formula	symmetry	case	experiment	functional	remark	result
Sr$_2$HoSbO$_6$	P2$_1$/c, no. 14	temp. 600 K	-	r²SCAN	-	frequency below which heat is carried in 100 nm grains (50%) 63 cm-1; frequency below which heat is carried in 100 nm grains (90%) 249 cm-1
melt-quenched amorphous Zr–Al–O (18.2 at.% Zr, 18.2 at.% Al and 63.6 at.% O)	-	substitutional indium on the aluminum site (InAl), mean of the individual site values	-	HSE06	this method failed its lab check; a learned potential made the glass	effective correlation energy U (charge -1) -0.60 eV
BaPtAuBiSb	P21/m	-	-	r2SCAN+rVV10	-	states at the Fermi level per eV per atom of its element (Sb 5p) 0.40
Al$_2$Mo$_3$O$_{12}$ (aluminium molybdate)	Pbcn, no. 60	aluminum interstitial (Al$_{i}$)	-	r2SCAN with HSE06 band edges	further charges may be stable	emission width at 300 K (electron capture at charge +3) 0.74 eV
Hf$_2$ReZn	Fm$\bar{3}$m, no. 225	-	-	PBEsol	-	net magnetic moment 0.00 μB/atom
K3Co2Br8	R-3m	-	-	r²SCAN	-	mean spins with what they induce (Co) 3.52 μB
LiUSnS4	Imma	-	-	r2SCAN+rVV10	-	calculated band gap 0.00 eV
trigonal BaMg$_2$Sb$_2$(0001) on top of hexagonal CaAgAs(10$\bar{1}$0)	-	-	-	r2SCAN+rVV10	-	work of separation 1.19 J/m²; shortest distance across 2.58 Å; interface dipole -0.516 eV
Ca2GaIrO6	P21/c	-	-	r²SCAN	-	net magnetic moment 0.00 μB/atom
Ra2US4	#55	-	-	r2SCAN+rVV10	-	electron density of states mass 3.6 m_e; effective density of conduction states at 300 K 1.7e+20 per cm³; distance to the next conduction band of its spin 0.00 eV; distance to the conduction bottom of the other spin 0.80 eV; hole mass 3.3 m_e; hole density of states mass 5.3 m_e
Ta$_4$WC$_5$	-	(100) surface slab, thickness ≈ 14 Å, indexed as {211} in the underlying cubic cell, Hf substituted for the outermost Ta	-	HSE06	-	work function 3.62 eV
CoAgAs	P21/c	-	-	r2SCAN+rVV10	-	formation energy -0.10 eV/atom
Hf4Mo3	R-3m	on the lattice of Nb4Mo3	-	AM05	-	calculated band gap 0.00 eV
Cs$_2$TlI$_5$	I4mm, no. 107	-	-	HSE06	-	calculated least direct gap 1.42 eV; calculated band gap with spin-orbit coupling 1.07 eV; calculated least direct gap with spin-orbit coupling 1.15 eV
ilmenite CdSnO3	R-3	+2.4% uniaxial strain along [1-100]	-	HSE06	-	mean electron effective mass 0.22 m_e
Ag$_2$MnSnS$_4$	I$\bar{4}$, no. 82	-	-	r2SCAN and HSE06	-	largest longitudinal e 0.34 C/m²; largest longitudinal d 8.8 pC/N; largest shear d 18.2 pC/N; size of hydrostatic d 0.0 pC/N; largest longitudinal g 110 mV m/N; largest thickness coupling k2 1.8 %
Ca2Ge	Pnma	neutral Ca vacancy, site 4c at 0.15 0.25 0.58, Ca-rich	-	r²SCAN	-	unrelaxed formation energy 2.95 eV; change of net moment 0.0 μB
Hf2O(PO4)2	Cmce	-	-	r²SCAN	-	distance to the next valence band 0.00 eV
Bi$_2$O$_3$ (bismuth sesquioxide)	P4$_2$/nmc, no. 137	-	Bi2O3 (P-421c): volume 16.91 Å³/atom (diffraction)	r²SCAN	-	volume 17.1 Å³/atom
K2VO2(PO4)	P21/c	-	-	r²SCAN	-	rms displacement at 298 K (P, a) 0.117 Å; rms displacement at 298 K (P, b) 0.105 Å; rms displacement at 298 K (P, c) 0.112 Å; rms displacement at 298 K (O, a) 0.146 Å; rms displacement at 298 K (O, b) 0.154 Å; rms displacement at 298 K (O, c) 0.145 Å
stannite CuZn$_2$GaS$_4$	-	substitutional aluminum on the zinc site (AlZn), optimal growth conditions for forming the defect	-	r2SCAN with HSE06 band edges	-	formation energy with Fermi level at valence band top (charge +1) -1.02 eV; formation energy with Fermi level at valence band top (charge -1) 4.19 eV; formation energy with Fermi level at valence band top (charge -2) 7.66 eV
InP–InAlAs (68.75% In) heterointerface, pseudomorphic on InP(110)	-	-	-	HSE06+SOC	-	electron barrier from the first layer into the second 0.00857 eV; hole barrier from the first layer into the second -0.369 eV; calculated first layer's gap 1.38 eV; calculated second layer's gap 1.02 eV
YbNiCu$_4$	F$\bar{4}$3m, no. 216	-	-	r²SCAN	-	states at the Fermi level 0.58 per eV per atom
L12 MnNi$_3$	Pm$\bar{3}$m, no. 221	-	-	r²SCAN	-	formation energy -0.21 eV/atom